Task: estimate the r2SCAN result for Fe5Pt6Al [Cmmm].
Answer: electric field gradient (EFG) Vzz at aluminum nuclei 1.09 ×10²¹ V/m², aluminum electric field gradient (EFG) asymmetry parameter 0.04, abs(CQ) for Al 3.86 MHz and Al NQR frequency ν_NQR (highest line) 1.16 MHz

Task: estimate the r2SCAN result for AlCu5Pd4 [P-1, #2].
Answer: rigidity modulus 54.5 GPa, Young's modulus 148 GPa, ν 0.36, density 9.80 g/cc, K 171 GPa and Ranganathan–Ostoja-Starzewski anisotropy index 3.1

Q: What does r2SCAN give for CuPSe [Pnma, #62] (at 300 K)?
A: The median heat-carrier MFP is 56 nm, the median group velocity vg of the heat carriers is 2.3 km s⁻¹ and the thermal-conductivity-weighted median phonon lifetime is 19 ps.

Q: What does r2SCAN+rVV10 give for Bi12Pt4Ba [Im-3, #204]?
A: The ΔHf is -0.30 eV/atom.

Task: estimate the r2SCAN result for Sn2Pd9Y [P4/mmm, #123].
Answer: electron occupation of the 5p subshell per tin atom 2.3 and EF-referenced center of mass of the occupied Sn 5p partial DOS -4.36 eV

Task: estimate the r2SCAN+rVV10 result for Co3Te8 [R-3].
Answer: magnetic moment 0.08 μB/atom

Task: estimate the r2SCAN result for In3Cu2Y3 [P-62m, #189].
Answer: unscreened Drude plasma energy 4.13 eV, minimum unscreened plasma energy over polarizations 3.16 eV, lowest bulk plasmon energy 12.72 eV, localised surface plasmon Q factor (−ε1/ε2) for 633 nm light 0.42, solar absorptance at zero transmittance 41 % and visible light transmission (VLT) through a 10 nm film 31 %

Q: What does HSE06 give for substitutional yttrium on the zirconium site (Y_{Zr}) in ferroelectric orthorhombic zirconia?
A: The E(+/-) - E_VBM is 0.84 eV and the E_CBM - E(+/-) is 4.67 eV.

Q: What does r2SCAN give for BiPd6Fe [Fm-3m, #225] (remark: metallic, and in good metals electrons carry most of the heat)?
A: The B/G is 2.85, the compressional wave velocity is 4.48 km s⁻¹, the shear wave velocity is 2.19 km s⁻¹, the mean sound velocity vm is 2.46 km s⁻¹, the Debye temperature is 292 K and the minimum phonon thermal conductivity is 0.78 W/(m K).

Task: estimate the HSE06 result for CoOsO4 [C2/m].
Answer: atomic volume 10.5 Å3/atom

Q: What does rev-vdW-DF2 give for 4Hb-tantalum disulfide?
A: The atomic volume is 19.0 Å3/atom.
Measurements on TaS2 (Fmm2) find a volume of 35.06 Å³/atom (diffraction).

Task: estimate the r2SCAN result for Al2Ti2Hf [P4/mbm, #127].
Answer: atomic volume 17.7 Å3/atom

Task: estimate the r2SCAN+rVV10 result for Tl2Hg3Br8 [C2/m].
Answer: electron occupation of the 6s subshell per thallium atom 2.0, centre of gravity of the occupied Tl 6s states with respect to the top of the valence band -3.34 eV, electron occupation of the 6p subshell per thallium atom 0.8, electron occupation of the 5d subshell per mercury atom 9.9, centre of gravity of the occupied Hg 5d states with respect to the top of the valence band -5.84 eV and electron occupation of the 4p subshell per bromine atom 5.5

Task: estimate the r2SCAN + spin-orbit coupling result for CoLaP [P6_3/mmc, #194].
Answer: cobalt orbital moment m_orb for S ∥ c 0.088 μB and orbital magnetic moment of cobalt with spins along the a axis 0.080 μB

Task: estimate the PET-OMAD-S (machine-learned potential) result for InAgZnCa [F-43m, #216] (remark: without LO-TO splitting).
Answer: ω_max(Γ) 210 cm^-1

Q: What does r2SCAN give for PdSrBaO4 [I4mm, #107]?
A: The abs(CQ) for Sr is 7.84 MHz and the Sr NQR frequency ν_NQR (highest line) is 1.31 MHz.

Q: What does r2SCAN+rVV10 give for LuNbO4 (010) grown on Sr3P4 (010)?
A: The work of separation W_sep is 0.79 J m⁻², the shortest interatomic distance across the interface is 2.46 Å and the interface dipole potential is 0.67 eV.

Q: What does r2SCAN give for Ru3Na2O8 [C2/m, #12]?
A: The hole eff. mass (b direction) is 0.99 m_0, the c-axis hole effective mass is 2.4 m_0 and the mh* normal to the bc plane is 30 m_0.

Q: What does r2SCAN+rVV10 give for C12H36Br8N6O2Pd3 [P-1, #2]?
A: The me* (DOS) is 6.2 m_0, the conduction band effective density of states Nc at 300 K is 3.9e+20 cm⁻³, the energy separation to the next conduction band is 0.59 eV, the hole effective mass is 6.9 m_0, the effective hole mass for density of states calculations is 6.7 m_0 and the NV (300 K) is 4.3e+20 cm⁻³.

Q: What does r2SCAN+rVV10 shifted to the HSE06 gap give for Ba2AlSbS5 [Pnma]?
A: The E_onset (direct absorption, α = 1/μm) is 3.52 eV, the computed optical absorption onset relative to Eg is 0.22 eV, the E_onset (direct absorption, α = 10/μm) is 3.68 eV, the optical absorption coefficient for vertical transitions at a wavelength of 589 nm is 0.00 per μm and the ideal solar cell efficiency for a 0.5 μm thick absorber with direct absorption only is 1.1 %.

Q: What does r2SCAN+U give for CaZnMnF6 [P-31c]?
A: The rigidity modulus is 32.3 GPa, the Young's modulus is 86.1 GPa, the ν is 0.33, the density is 3.89 g/cc, the K is 80.5 GPa and the Ranganathan–Ostoja-Starzewski anisotropy index is 0.94.

Q: What does r2SCAN give for InZn5La2 [Amm2, #38]?
A: The ΔHf is -0.42 eV/atom.

Task: estimate the optB86b-vdW result for Cu3V2O8 [P-1].
Answer: electronic density of states near the Fermi level (within about 0.4 eV) 0.260 states/eV per atom, spin polarization near the Fermi level -26.75 % and maximum atom-resolved spin moment 0.570 μB

Task: estimate the SevenNet-l3i5 (machine-learned potential) result for sodium bismuth fluoride (NaBiF4) [P4/mmm, #123] (remark: without LO-TO splitting).
Answer: ω_max(Γ) 365 cm^-1

Task: estimate the r2SCAN+rVV10 result for I41/amd Sn(110) on I-42d CuInS2(101) (remark: this method failed a lab check: work of separation).
Answer: work of separation W_sep 0.752 J m⁻²

Task: estimate the HSE06 + spin-orbit coupling result for positive charge carriers (holes) in Nb2Mg2O7 [C2/m, #12].
Answer: maximum PF/τ at 300 K with a Seebeck coefficient of at least 100 μV/K in magnitude 7.5 ×10¹⁰ W/(m K² s)

Task: estimate the r2SCAN result for BaZnC2N4 [Pbca, #61].
Answer: phonon cutoff frequency 2145 cm^-1, maximum ωLO(Γ) 2145 cm^-1, ⟨ωph⟩ 532 cm^-1, equivalent Debye temperature for the first phonon frequency moment 1020 K, width of the largest phonon bandgap 709 cm^-1 and ZPE 98.9 meV/atom

Task: estimate the HSEsol result for HgCuAgSiTe4 [I-4, #82].
Answer: atomic volume 28.7 Å3/atom

Q: What does HSE06 give for Si–Al–O–N glass (33.1 at.% Si, 4.1 at.% Al, 44 at.% O and 18.9 at.% N) (remark: a learned potential made the glass)?
A: The computed gap with tail states is 5.046 eV.

Task: estimate the r2SCAN result for Sc2Mg3 [P4/mmm].
Answer: C11 65.5 GPa, C12 41.2 GPa, C13 41.5 GPa, C33 60.9 GPa, C44 53.9 GPa and C66 57.0 GPa

Task: estimate the r2SCAN result for VHf5N6 [C2/m, #12].
Answer: atomic volume 11.3 Å3/atom

Q: What does HSE06 give for AlGeTe [R-3m, #166]?
A: The min[E_CB2(k) − E_CB1(k)] for k near the CBM (HSE06, up to 5 eV) is 0.46 eV.